{"formula": "černýite (Cu2CdSnS4)", "xc": "GGA-PBEsol", "formation energy [eV atom⁻¹]": -0.44}
{"formula": "Rh2SnP (rhodium tin phosphide)", "sg": "No. 14", "xc": "r²SCAN", "formation energy [eV atom⁻¹]": -0.70}
{"formula": "C10H8BrNO3", "sg": "No. 4", "xc": "r²SCAN+rVV10 shifted to the HSE06 gap", "zero-frequency electronic refractive index": 1.83, "ε∞": 3.35, "refractive index at 589 nm": 1.89, "long-wavelength birefringence": 0.435, "589 nm birefringence": 0.510, "Vd": 17}
{"formula": "In (110) on top of Al2Ge2O7 (110)", "xc": "r²SCAN+rVV10", "remark": "this method failed a lab check: work of separation", "ideal work of separation (W_sep) [J m⁻²]": 1.18}
{"formula": "CsK2CaBr5", "sg": "Immm", "xc": "r²SCAN+rVV10", "m*_DOS (electrons) [mₑ]": 0.40, "300 K effective density of conduction-band states NC [cm⁻³]": 6.4e+18, "energy offset of the second conduction band from the first [eV]": 0.78, "hole effective mass [mₑ]": 1.9, "density of states effective mass of holes [mₑ]": 7.4, "effective density of states in the valence band at 300 K [cm⁻³]": 5.1e+20}
{"formula": "YCoSi (yttrium cobalt silicide)", "sg": "No. 129", "xc": "GGA-PBEsol", "remark": "without LO-TO splitting", "top zone-centre optical mode [cm^-1]": 367}
{"formula": "Cd4TeSe3", "sg": "P-43m", "xc": "r²SCAN+rVV10 and r²SCAN", "remark": "signs depend on the cell's orientation", "piezoelectric coefficient d14 [pC/N]": -8.6}
{"formula": "Pb2Ti3O8", "sg": "C2/m", "case": "Nb on Ti's site, site 4h at 0 0.26 0.5", "xc": "r²SCAN+rVV10 with HSE06 band edges", "ZPL energy for hole capture by the 0 charge state [eV]": 2.16}
{"formula": "perovskite HoCoO3", "xc": "vdW-DF-cx", "volume per atom [A^3/atom]": 10.0, "observed": "volume = 10.27 Å³/atom (diffraction)"}
{"formula": "CaPtGeSi2", "sg": "No. 107", "xc": "vdW-DF3-opt2", "DOS near EF (about ±0.2 eV) [states/eV per atom]": 0.282}
{"formula": "Bi17As2", "sg": "C2/m", "xc": "r²SCAN+rVV10", "bulk modulus [GPa]": 34}
{"formula": "intermetallic SrIr2In2", "sg": "No. 139", "xc": "r²SCAN+rVV10", "volume per atom [A^3/atom]": 22.2}
{"formula": "CdMn3Se2Te2", "sg": "R3m", "xc": "GGA-PBEsol", "remark": "not the ground state", "DOS near EF (about ±0.2 eV) [states/eV per atom]": 0.381, "spin polarization ratio near the Fermi energy [%]": -64.70, "maximum site-projected spin moment [μB]": 4.359}
{"formula": "amorphous Sb29Ge20Si20Te31", "xc": "r²SCAN+rVV10", "remark": "a learned potential made the glass; its conductivities tend to be high", "Cahill-Watson-Pohl minimum thermal conductivity at T = 300 K [W/(m·K)]": 0.34, "κ_min (Cahill-Pohl, high-T limit) [W/(m·K)]": 0.35, "vL [km/s]": 2.86, "shear wave speed [km/s]": 1.63}
{"formula": "LaMg2GaSi (lanthanum magnesium gallium silicide)", "sg": "No. 107", "xc": "r²SCAN", "magnetic polarization J [T]": 0.031, "spin polarization at the Fermi level [%]": 1}
{"formula": "ZnAs2", "sg": "P21/c", "xc": "r²SCAN", "mh* (∥ c) [mₑ]": 0.13, "effective hole mass mh along the reciprocal axis a* [mₑ]": 0.71, "hole eff. mass (b direction) [mₑ]": 6.7, "observed": "hole mass = 0.89 m_e (analysis of exciton-polariton optical spectra)"}